PBEsol+DMFT at 600 K with a fixed double counting run on antiperovskite PdCo3N, double counting: fixed, kelvin: 600 finished: magnetic-ion character at the poorer band edge in DMFT, set to 0 if gapless or if a wide band determines the gap = 0.0 %, DMFT lasting moment m averaged over the Co sites = 1.0 μ_B
r2SCAN run on ULi4O5 (space group I4/m) finished: net spin moment = 0.00 Bohr magnetons per atom
PET-MAD-S 1.6+D3(BJ) (machine-learned potential) run on B3 ZnO, biaxially strained by -3% in the (111) plane finished: ΔE vs. the undeformed cell = 16.69 meV atom⁻¹, mean in-plane stress σ∥ (positive = tensile) = -7.554 GPa
HSE06+D3 run on Hg3Cs2Ge2 (space group I213) finished: average volume per atom = 36.5 Å^3/atom
r2SCAN run on SnN3 (space group R-3m) finished: elastic tensor component C44 = 59.25 GPa, ν (Hill average) = 0.291, polycrystalline longitudinal elastic wave velocity vl = 5.528 km/s, speed of sound (shear waves, polycrystal) = 3.002 km/s, Debye temperature from elastic constants = 449.7 K
PBEsol run on Zn5MgO6 (space group R3), neutral Zn vacancy (V_Zn) (site 2 of 3), 24-atom cell, μi = μi(pure element) finished: energy of formation = 5.61 eV
PBEsol run on IrHf2 (space group I4/mcm) finished: calculated energy band gap = 0.00 eV
AM05 run on L11 CuPt (space group R-3m) finished: average volume per atom = 13.3 Å^3/atom
LDA run on InB2P3 (space group Imm2) finished: density of electronic states g(E) within roughly 0.2 eV on either side of the Fermi level = 0.056 states/eV per atom
HSE06 run on KH (space group Fm-3m), (001) slab, film 5.6 angstroms in thickness (remark: doubtful: the cell, or its vacuum, may be too small for this result) finished: calculated direct gap Eg,dir = 4.470 eV
r2SCAN+rVV10 run on Ru4FeSi3 (space group Im-3m) finished: largest site-resolved magnetic moment = 3.16 μ_B, magnetization = 0.00 T, magnitude of the spin polarisation P at the Fermi energy = 0.0 %, energy gain of the FM state over the most stable alternative spin configuration = -221 meV per magnetic atom
r2SCAN run on AuNaO2 (space group C2/c) finished: theoretical density = 6.90 g/cm^3, formation energy ΔEcp relative to the most competing phases = 62 meV atom⁻¹, crystal binding energy relative to isolated atoms = 3.36 eV per atom
r2SCAN+U+rVV10 run on MnMgCl4 (space group P2/c) finished: average volume per atom = 22.5 Å^3/atom
SevenNet-l3i5 (machine-learned potential) run on CuAgLi4Sb2 (space group R3m) finished: formation energy = -0.43 eV per atom
PBEsol run on wurtzite GaN, under an applied pressure of 6 GPa finished: average volume per atom = 11.0 Å^3/atom [experimental value: GaN (P63mc) at ambient pressure: volume = 11.52 Å³/atom (diffraction)]
HSE06 run on Rb2SiF6 (space group P-3m1) finished: calculated energy band gap = 9.35 eV